DFT results

According to r²SCAN with HSE06 band edges, a F-for-O substitution (F(O)) in orthorhombic La3CuO2S3 (Pnma) (Wyckoff position 4c at (0.43, 0.25, 0.49), growth conditions giving the defect its lowest formation energy) (remark: further charges may be stable) has a formation energy at the VBM for charge state +1 of -0.70 eV and a formation energy at the VBM for charge state 0 of 1.09 eV.

At the r²SCAN level, monoclinic La2Y3Ru2 (C2/m) shows a La 5d orbital occupancy per atom of 2.3, a barycentre of the filled part of the La 5d band referenced to the Fermi energy of -1.74 eV, a La 4f orbital occupancy per atom of 0.2, a barycentre of the filled part of the La 4f band referenced to the Fermi energy of -1.62 eV, an Y 4d orbital occupancy per atom of 1.9 and a barycentre of the filled part of the Y 4d band referenced to the Fermi energy of -1.57 eV.

According to r²SCAN, cubic LaAg4Sn (F-43m) has a plasma frequency of 4.17 eV, a root-mean-square Fermi velocity of 5.57 ×10⁵ m/s and a product of electrical resistivity ρ and carrier mean free path λ of 16.4 ×10⁻¹⁶ Ω m².

According to r²SCAN, the (100) surface plane of orthorhombic Y2HfO5 (Cmcm) (outermost layer Y2HfO5, subsurface Y2HfO5) has a position of filled surface states above the valence band edge of 0.34 eV, a depth of empty surface states below the conduction band minimum of 0.43 eV and an isotropic part of the surface stress tensor (positive for tension) of 1.3 N/m.

According to r²SCAN with spin–orbit coupling, hole-type charge carriers in monoclinic HgC4N2H4Cl2 (C2/m) has an absolute Seebeck coefficient S(T = 300 K) at doping level N = 1e+18 cm⁻³ of 620 μV K⁻¹, an absolute Seebeck coefficient S(T = 300 K) at doping level N = 1e+19 cm⁻³ of 424 μV K⁻¹, an absolute Seebeck coefficient S(T = 300 K) at doping level N = 1e+20 cm⁻³ of 239 μV K⁻¹ and an absolute Seebeck coefficient S(T = 300 K) at doping level N = 1e+21 cm⁻³ of 100 μV K⁻¹.

According to HSE, hexagonal ScP (P63/mmc) has a ΔEf of -1.58 eV atom⁻¹. Measurements on ScP (Fm-3m) find a formation enthalpy of -343 kJ/mol (298 K, Knudsen effusion at 1767-2209 K).

At the r²SCAN level, Ni3Pt (Pnma) shows a bulk resistivity times mean free path along the axis where the product is largest of 12.2 ×10⁻¹⁶ Ω m² and a transport spin polarization Pt of 41 %.

According to r²SCAN, rhombohedral Ti3PtC (R-3c) has a mean atoms-in-molecules (AIM) basin volume for Ti of 9.7 Å3, a mean atoms-in-molecules (AIM) basin volume for Pt of 28.7 Å3 and a mean atoms-in-molecules (AIM) basin volume for C of 13.2 Å3.

At the r²SCAN level, Sc5Al (P4/mmm) shows a reflectance (λ = 450 nm) of 49 %, a reflectance (λ = 550 nm) of 48 %, a reflectance (λ = 633 nm) of 51 % and a reflectance (λ = 650 nm) of 52 %.

At the r²SCAN level, hexagonal CuZn5 (P-62m) shows an interband ε2 at 3 eV of 19 and an interband ε2 at 5 eV of 3.7.

According to r²SCAN, tetragonal Zr4Cu (I4/mmm) has a DOS near EF (about ±0.2 eV) of 0.860 states/eV per atom, an intraband plasma frequency ωp (isotropic average) of 3.478 eV, a ħω_p,c of 2.626 eV, an orientation-averaged ρλ product of 16.52 10⁻¹⁶ Ω m², an ab-plane ρ × λ of 13.27 10⁻¹⁶ Ω m² and a ρλ product along [001] of 32.48 10⁻¹⁶ Ω m².

At the r²SCAN+rVV10 level, a-HfO2-Ta2O5-GeO2 (molar ratio 50.3:22.7:27) (remark: a learned potential made the glass; this method failed its lab check; its conductivities tend to be low) shows a κAF(100 K) of 0.359 W m-1 K-1, a κAF(150 K) of 0.482 W m-1 K-1, a κAF(200 K) of 0.573 W m-1 K-1, a κAF(250 K) of 0.641 W m-1 K-1, a κAF(400 K) of 0.759 W m-1 K-1 and a κAF(500 K) of 0.798 W m-1 K-1.